Sr5(PO4)3(OH) [P63] by r²SCAN => V/N 13.7 Å³/atom
Ta-V-Pt compound TaVPt6 [P4/mmm] by r²SCAN => V/N 15.2 Å³/atom
Ce3Ag4Ge4 [Immm] by r²SCAN => V/N 21.6 Å³/atom
La-Pt-Mg compound La2Pt2Mg [P4/mbm] by DFT-LDA => V/N 23.2 Å³/atom
ZrFe3B2 [P6/mmm] by r²SCAN => V/N 10.7 Å³/atom
Mn(AsF6)2 [R-3] by r2SCAN+U+rVV10 => V/N 12.3 Å³/atom
linzhiite (FeSi2), -2% axial strain in the [001] direction by HSE => V/N 11.9 Å³/atom [observed: unstrained FeSi2 (P4/mmm): volume = 12.88 Å³/atom (diffraction)]
strontium hafnium platinum oxide (Sr2HfPtO6) [Fm-3m], external pressure of 10 GPa by vdW-DF-C09 => V/N 12.3 Å³/atom